Simulation summary

Crystal  Space group  System  Functional  Result  expt.
K₂W₃O₉(TeO₃)  P2₁/c  -  r2SCAN meta-GGA  calculated band gap E_g 2.93 eV  -
3C-SiC  F4̄3m  -2.4% [110] uniaxial strain  GFN1-xTB (tight binding)  electron band mass 0.43 m₀  unstrained SiC (zincblende, F-43m): electron mass = 0.31 m_e
Ba₂AuO₂I  R3̄m  (101̄4) surface plane  r2SCAN+rVV10  E_surf 0.44 J/m2  -
WOCl₄  I4  -  r2SCAN+D4  calculated band gap E_g 2.14 eV  -
TiMo  Pm3̄m  -  r2SCAN meta-GGA  density of states N(E) averaged over approximately E_F ± 0.2 eV 1.728 states/eV per atom; Fermi velocity averaged over the Fermi surface 4.232 10⁵ m/s  -
fluorite-type PtSn2  Fm-3m  -3% uniaxial strain along [111]  DFT (PBEsol)  ρλ figure of merit for basal-plane transport 13.17 10⁻¹⁶ Ω m²; bulk resistivity × MFP, c direction 14.61 10⁻¹⁶ Ω m²; elastic strain energy 6.124 meV atom⁻¹; applied uniaxial stress (σ > 0 for tension) -2.826 GPa  -
Zn₂In₂S₅  P6₃mc  -  PBE+D3(BJ)  heat of formation -0.68 eV atom⁻¹  -
cubic SrF₂  Fm3̄m  -  PET-OMAD-S (machine-learned potential)  orientation-averaged phonon thermal conductivity at room temperature 7.712 W/(m·K); orientation-averaged phonon thermal conductivity at room temperature for isotopically pure material 7.722 W/(m·K)  thermal conductivity = 9.3 W/(m K) (300 K)